DFT results

compound  symmetry  case  measured  functional  remark  result
TaCsSb2O8  #12  -  -  r2SCAN  doubtful: two programs disagree under PBEsol  193 nm extinction coefficient 0.917
Sr5SeS4  #12  Cl substitutional on S, site 4i at 0.4 0 0.1  -  HSE06  further charges may be stable  (+/0) defect level above the top of the valence band 3.24 eV; (+/0) defect level below the bottom of the conduction band 0.05 eV
F (fluorine)  #217  -  -  HSE06+D3  -  calculated lowest direct bandgap 6.185 eV
RhAgF5  #15  -  -  HSE06  -  size of the largest magnetic moment inside any rhodium atomic sphere 0.53 μB
pyrochlore yttrium dititanate  #227  -  volume = 11.70 Å³/atom (293 K, diffraction)  HSE06  -  atomic volume 11.6 Å³/atom
GaZr6P2  #189  -  -  r2SCAN  -  NN Zr–Ga separation 2.67 Å; NN Zr–P separation 2.73 Å
Zn3CdMgTe5  #160  -  -  HSE06  -  lowest zone-center optical phonon frequency (negative if imaginary) 24.76 cm⁻¹
Pb2SrBaBr8  #47  -  -  r2SCAN+rVV10 shifted to the HSE06 gap  -  refractive index in the long-wavelength limit 2.05; ε∞ 4.18; refractive index at a wavelength of 589 nm 2.13; optical anisotropy Δn in the long-wavelength limit 0.005; birefringence Δn at 589 nm 0.008; constringence 18
TaPt2Ni  I4/mmm  -  -  PBEsol  -  lowest zone-center optical phonon frequency (negative if imaginary) 121.1 cm⁻¹; 300 K lattice-scattering resistivity in the basal plane 10.37 μΩ-cm; c-axis electron-phonon resistivity at 300 K 8.085 μΩ-cm; EPC constant λ 0.169; conduction-electron mean free path at 300 K 14.11 nm
MgEr on BAs(001)  -  -  -  r2SCAN  -  energy per unit interface area -1.44 J m⁻²
AsS2  #2  -  -  r2SCAN + spin-orbit coupling  -  undoped electrical conductivity over relaxation time along the best-conducting direction at 900 K 0.00093 ×10¹⁸ per Ω m s; second-largest eigenvalue of the σ/τ tensor at zero doping and 900 K 0.00058 ×10¹⁸ per Ω m s; undoped σ/τ along the least conducting axis at 900 K 0.00015 ×10¹⁸ per Ω m s
In3Pt4Ba2  #64  -  -  r2SCAN  -  reflectance at a wavelength of 450 nm 47 %; reflectance at a wavelength of 550 nm 50 %; reflectance at a wavelength of 633 nm 52 %; reflectance at a wavelength of 650 nm 53 %